Formula & Symmetry & Theory & Result & experiment \\
\hline
K4 S10 U3 & I4mm & r2SCAN+rVV10 & distance to the convex hull 51 meV/atom; cohesive energy 4.61 eV/atom; density of states at the Fermi level 0.35 per eV per atom; bare linear specific-heat coefficient γ_b 13.9 mJ/(mol K²); ρ 4.09 g cm⁻³; heat of formation with spin-orbit effects included -1.540 eV/atom & - \\
La4 Pt1 Rh3 & Pmm2 & r2SCAN meta-GGA & distance to the convex hull 24 meV/atom; cohesive energy 5.62 eV/atom; density of states at the Fermi level 0.41 per eV per atom; bare linear specific-heat coefficient γ_b 7.76 mJ/(mol K²); ρ 9.15 g cm⁻³; heat of formation with spin-orbit effects included -0.892 eV/atom & - \\
In8 Rh1 U2 & P4/mmm & r2SCAN meta-GGA & distance to the convex hull 0.0 meV/atom; cohesive energy 3.61 eV/atom; density of states at the Fermi level 0.41 per eV per atom; bare linear specific-heat coefficient γ_b 10.4 mJ/(mol K²); ρ 9.49 g cm⁻³; heat of formation with spin-orbit effects included -0.376 eV/atom & Sommerfeld coefficient 94.1 mJ/(mol K²) (in the antiferromagnetic state, from 1 to 10 K, by specific heat, on a single crystal) \\
In2 Pd1 Zr1 & P4/mmm & r2SCAN meta-GGA & distance to the convex hull 44 meV/atom; cohesive energy 4.17 eV/atom; density of states at the Fermi level 0.37 per eV per atom; bare linear specific-heat coefficient γ_b 3.44 mJ/(mol K²); ρ 9.03 g cm⁻³ & - \\
Ag5 Ga7 Y1 & Imm2 & r2SCAN meta-GGA & distance to the convex hull 70 meV/atom; cohesive energy 3.07 eV/atom; density of states at the Fermi level 0.26 per eV per atom; bare linear specific-heat coefficient γ_b 8.1 mJ/(mol K²); ρ 7.95 g cm⁻³ & - \\
Ru2 Ti3 W1 & P4/mmm & r2SCAN meta-GGA & distance to the convex hull 55 meV/atom; cohesive energy 6.30 eV/atom; density of states at the Fermi level 0.52 per eV per atom; bare linear specific-heat coefficient γ_b 7.38 mJ/(mol K²); ρ 9.83 g cm⁻³; heat of formation with spin-orbit effects included -0.529 eV/atom & - \\
Al1 Ba1 Ga1 Pd2 & P4/nmm & r2SCAN meta-GGA & distance to the convex hull 89 meV/atom; cohesive energy 4.04 eV/atom; density of states at the Fermi level 0.50 per eV per atom; bare linear specific-heat coefficient γ_b 5.95 mJ/(mol K²); ρ 6.91 g cm⁻³ & - \\
Mg6CuIn & I4/mmm & r2SCAN meta-GGA & distance to the convex hull 86 meV/atom; cohesive energy 2.07 eV/atom; density of states at the Fermi level 0.36 per eV per atom; bare linear specific-heat coefficient γ_b 6.80 mJ/(mol K²); ρ 3.25 g cm⁻³ & - \\
Sr2MgNi4Ge3 & P-4m2 & r2SCAN meta-GGA & distance to the convex hull 86 meV/atom; cohesive energy 3.96 eV/atom; density of states at the Fermi level 0.65 per eV per atom; bare linear specific-heat coefficient γ_b 15.3 mJ/(mol K²); ρ 6.12 g cm⁻³ & - \\
Mn1 Pt6 Zr1 & P4/mmm & r2SCAN meta-GGA & distance to the convex hull 0.0 meV/atom; cohesive energy 6.20 eV/atom; density of states at the Fermi level 0.68 per eV per atom; bare linear specific-heat coefficient γ_b 12.88 mJ/(mol K²); ρ 17.47 g cm⁻³; heat of formation with spin-orbit effects included -0.797 eV/atom & - \\
Hf1 In5 Rh1 & P4/mmm & r2SCAN meta-GGA & distance to the convex hull 51 meV/atom; cohesive energy 3.69 eV/atom; density of states at the Fermi level 0.35 per eV per atom; bare linear specific-heat coefficient γ_b 5.88 mJ/(mol K²); ρ 9.43 g cm⁻³; heat of formation with spin-orbit effects included -0.296 eV/atom & - \\
Fr2 Pu3 S6 & C2/m & r2SCAN+rVV10 & distance to the convex hull 0.0 meV/atom; density of states at the Fermi level 0.49 per eV per atom; bare linear specific-heat coefficient γ_b 12.6 mJ/(mol K²); ρ 6.31 g cm⁻³; heat of formation with spin-orbit effects included -1.901 eV/atom & - \\
La3 P4 Y1 & Cmmm & r2SCAN+rVV10 & distance to the convex hull 21 meV/atom; cohesive energy 5.72 eV/atom; density of states at the Fermi level 0.03 per eV per atom; bare linear specific-heat coefficient γ_b 0.64 mJ/(mol K²); ρ 4.94 g cm⁻³ & - \\
Ca3 Ga8 Pd3 & C2/m & r2SCAN meta-GGA & distance to the convex hull 38 meV/atom; cohesive energy 3.58 eV/atom; density of states at the Fermi level 0.29 per eV per atom; bare linear specific-heat coefficient γ_b 9.7 mJ/(mol K²); ρ 6.42 g cm⁻³ & - \\
Cu1 P2 Pd1 Sr2 & P-6m2 & r2SCAN meta-GGA & distance to the convex hull 0.0 meV/atom; cohesive energy 4.10 eV/atom; density of states at the Fermi level 0.19 per eV per atom; bare linear specific-heat coefficient γ_b 2.76 mJ/(mol K²); ρ 5.26 g cm⁻³ & - \\
Ga3 Ru1 Tb1 & Pm-3m & r2SCAN meta-GGA & distance to the convex hull 10 meV/atom; density of states at the Fermi level 0.34 per eV per atom; bare linear specific-heat coefficient γ_b 4.00 mJ/(mol K²); ρ 8.96 g cm⁻³ & - \\
Ag2 Al2 Ga4 Mg3 & P-3m1 & r2SCAN meta-GGA & distance to the convex hull 56 meV/atom; cohesive energy 2.76 eV/atom; density of states at the Fermi level 0.21 per eV per atom; bare linear specific-heat coefficient γ_b 5.4 mJ/(mol K²); ρ 5.00 g cm⁻³ & - \\
Mg11 Pt1 Sr1 & C2/m & r2SCAN meta-GGA & distance to the convex hull 35 meV/atom; cohesive energy 2.22 eV/atom; density of states at the Fermi level 0.54 per eV per atom; bare linear specific-heat coefficient γ_b 16.5 mJ/(mol K²); ρ 3.05 g cm⁻³; heat of formation with spin-orbit effects included -0.187 eV/atom & - \\
Ir1 Sc1 Zn2 & Pmmn & r2SCAN meta-GGA & distance to the convex hull 77 meV/atom; cohesive energy 4.12 eV/atom; density of states at the Fermi level 0.44 per eV per atom; bare linear specific-heat coefficient γ_b 4.12 mJ/(mol K²); ρ 10.02 g cm⁻³; heat of formation with spin-orbit effects included -0.584 eV/atom & - \\
Fe6Ge2Si & P-62m & r2SCAN meta-GGA & distance to the convex hull 53 meV/atom; cohesive energy 4.57 eV/atom; density of states at the Fermi level 0.33 per eV per atom; bare linear specific-heat coefficient γ_b 6.93 mJ/(mol K²); ρ 7.72 g cm⁻³ & - \\
Mn1 Ti3 & Immm & r2SCAN meta-GGA & distance to the convex hull 2 meV/atom; cohesive energy 4.38 eV/atom; density of states at the Fermi level 0.66 per eV per atom; bare linear specific-heat coefficient γ_b 6.20 mJ/(mol K²); ρ 5.44 g cm⁻³ & - \\
Cu4 Sc2 Zn3 & C2/m & r2SCAN meta-GGA & distance to the convex hull 52 meV/atom; cohesive energy 3.36 eV/atom; density of states at the Fermi level 0.48 per eV per atom; bare linear specific-heat coefficient γ_b 10.08 mJ/(mol K²); ρ 6.88 g cm⁻³ & - \\
Fe5 O14 Sr5 & Pmmm & r2SCAN+U & distance to the convex hull 20 meV/atom; density of states at the Fermi level 0.07 per eV per atom; bare linear specific-heat coefficient γ_b 4.1 mJ/(mol K²); ρ 5.43 g cm⁻³ & - \\
Al7 Au3 Ca1 & R-3c & r2SCAN meta-GGA & distance to the convex hull 13 meV/atom; cohesive energy 3.90 eV/atom; density of states at the Fermi level 0.41 per eV per atom; bare linear specific-heat coefficient γ_b 10.7 mJ/(mol K²); ρ 6.86 g cm⁻³; heat of formation with spin-orbit effects included -0.530 eV/atom & - \\
Sc3RuAg2 & P4/mmm & r2SCAN meta-GGA & distance to the convex hull 5 meV/atom; cohesive energy 4.45 eV/atom; density of states at the Fermi level 0.59 per eV per atom; bare linear specific-heat coefficient γ_b 8.34 mJ/(mol K²); ρ 6.70 g cm⁻³ & - \\
Ir2ZrSn & P63/mmc & r2SCAN meta-GGA & distance to the convex hull 86 meV/atom; cohesive energy 6.47 eV/atom; density of states at the Fermi level 0.61 per eV per atom; bare linear specific-heat coefficient γ_b 5.72 mJ/(mol K²); ρ 13.54 g cm⁻³; heat of formation with spin-orbit effects included -0.654 eV/atom & - \\
Fe2 Hf3 In3 & P-62m & r2SCAN meta-GGA & distance to the convex hull 83 meV/atom; cohesive energy 4.62 eV/atom; density of states at the Fermi level 0.41 per eV per atom; bare linear specific-heat coefficient γ_b 7.76 mJ/(mol K²); ρ 10.84 g cm⁻³; heat of formation with spin-orbit effects included -0.177 eV/atom & - \\
Rh5Zn4Sn & P4/mmm & r2SCAN meta-GGA & distance to the convex hull 57 meV/atom; cohesive energy 4.09 eV/atom; density of states at the Fermi level 0.30 per eV per atom; bare linear specific-heat coefficient γ_b 7.1 mJ/(mol K²); ρ 10.64 g cm⁻³; heat of formation with spin-orbit effects included -0.451 eV/atom & - \\
Fe1 Ni1 Pt1 & Cm & r2SCAN meta-GGA & distance to the convex hull 65 meV/atom; cohesive energy 5.21 eV/atom; density of states at the Fermi level 0.70 per eV per atom; bare linear specific-heat coefficient γ_b 4.92 mJ/(mol K²); ρ 13.35 g cm⁻³; heat of formation with spin-orbit effects included -0.203 eV/atom & - \\
In1 Mg2 Ni2 & C2/c & r2SCAN meta-GGA & distance to the convex hull 53 meV/atom; cohesive energy 3.16 eV/atom; density of states at the Fermi level 0.34 per eV per atom; bare linear specific-heat coefficient γ_b 4.00 mJ/(mol K²); ρ 5.65 g cm⁻³ & - \\
Ca1 Ge2 Mg3 & C2/m & r2SCAN meta-GGA & distance to the convex hull 101 meV/atom; cohesive energy 2.90 eV/atom; density of states at the Fermi level 0.28 per eV per atom; bare linear specific-heat coefficient γ_b 4.02 mJ/(mol K²); ρ 3.22 g cm⁻³ & - \\
Ge2 Sc1 Y1 & Amm2 & r2SCAN meta-GGA & distance to the convex hull 33 meV/atom; cohesive energy 4.88 eV/atom; density of states at the Fermi level 0.47 per eV per atom; bare linear specific-heat coefficient γ_b 4.40 mJ/(mol K²); ρ 5.52 g cm⁻³ & - \\